[rev-vdW-DF2] Cl6ITa (C2): cell volume per atom = 30.5 Å³/atom
[r2SCAN] VTc2Rh (Pmm2): cell volume per atom = 13.9 Å³/atom
[r2SCAN+rVV10] Cs2CrTiN4 (F-43m): cell volume per atom = 18.2 Å³/atom
[LDA] AgCuSn (P3m1): cell volume per atom = 17.3 Å³/atom
[r2SCAN+rVV10] ClI5PtTl2 (P21): cell volume per atom = 34.2 Å³/atom
[r2SCAN+D4] boron nitride (P63/mmc): cell volume per atom = 9.6 Å³/atom; vs experimental value: volume 9.04 Å³/atom (diffraction)
[PET-OMAD-S (machine-learned potential)] w-aluminum nitride: cell volume per atom = 10.5 Å³/atom; vs experimental value: volume 10.43 Å³/atom (diffraction)
[HSE06] F3HgTl (Pm-3m): cell volume per atom = 19.0 Å³/atom
[PET-MAD-S 1.6 (machine-learned potential)] body-centered cubic gold: cell volume per atom = 17.8 Å³/atom; vs experimental value: Au (Fm-3m): volume 16.88 Å³/atom (293 K, diffraction)
[r2SCAN] InPtTb (P-62m): cell volume per atom = 21.8 Å³/atom
[PET-OMAD-S (machine-learned potential)] GaInN2 (R-3m): cell volume per atom = 11.0 Å³/atom
[GFN1-xTB (tight binding)] AlGaP2 (P-4m2): cell volume per atom = 21.9 Å³/atom
[r2SCAN] BeK2Na2P2 (R-3m): cell volume per atom = 28.0 Å³/atom
[PET-OMAD-S (machine-learned potential)] Cl3ILi4 (Pm-3m): cell volume per atom = 19.1 Å³/atom
[PBEsol] β-lanthanum: cell volume per atom = 33.8 Å³/atom; vs experimental value: volume 37.30 Å³/atom (diffraction)
[r2SCAN] beryllium metaphosphate (I-42m): cell volume per atom = 15.4 Å³/atom; vs experimental value: BeP2O6 (P21/c): volume 11.51 Å³/atom (diffraction)